Calculated properties

Te (P3_121, no. 152)
functional: PBEsol+D3
remark: doubtful: it relaxed to a cell whose proportions differ from the given one's by over 8%
volume per atom: 31.0 Å³/atom
measured: volume = 33.99 Å³/atom (diffraction)

rock-salt MgS (Fm-3m, no. 225)
functional: MS1
volume per atom: 17.6 Å³/atom
measured: volume = 17.61 Å³/atom (diffraction)

FeO3V (R32, no. 155)
functional: r2SCAN+U
volume per atom: 10.2 Å³/atom

CsF6MnV (P312, no. 149)
functional: DFT-PBEsol
volume per atom: 18.5 Å³/atom

AlAu3Sc2 (P-3m1, no. 164)
functional: DFT (r2SCAN)
volume per atom: 18.2 Å³/atom

La2Sc4As2S (Cm)
functional: r2SCAN+D3(BJ)
volume per atom: 23.6 Å³/atom

Br6CsMnY (P312, no. 149)
functional: DFT-PBEsol
volume per atom: 38.2 Å³/atom

C15H16Cl2N2Pd (P-1, no. 2)
functional: r2SCAN+rVV10
volume per atom: 10.3 Å³/atom

B3LiN6Sr4 (Im-3m, no. 229)
functional: r2SCAN+SOC
volume per atom: 14.7 Å³/atom
measured: volume = 14.80 Å³/atom (diffraction)

Hf2SnS3Se3 (R3)
functional: rVV10
volume per atom: 25.1 Å³/atom

Cu3O12Pt4Y (Im-3, no. 204)
functional: DFT (r2SCAN)
volume per atom: 10.7 Å³/atom

Co4Sc2TiZr (P4/mmm, no. 123), (100)-plane biaxial strain: +1.2%
functional: MACE-MPA-0 (machine-learned potential)
volume per atom: 15.1 Å³/atom

As2Mg2Zn (I4_1/acd, no. 142)
functional: DFT (r2SCAN)
volume per atom: 22.4 Å³/atom

GeO8Si2Sn (Cmmm, no. 65)
functional: DFT (r2SCAN)
volume per atom: 9.2 Å³/atom

AuMgS4ScSi (P1, no. 1)
functional: r2SCAN+rVV10
volume per atom: 20.2 Å³/atom

Co3Cu2La (P6/mmm, no. 191)
functional: DFT (r2SCAN)
volume per atom: 14.9 Å³/atom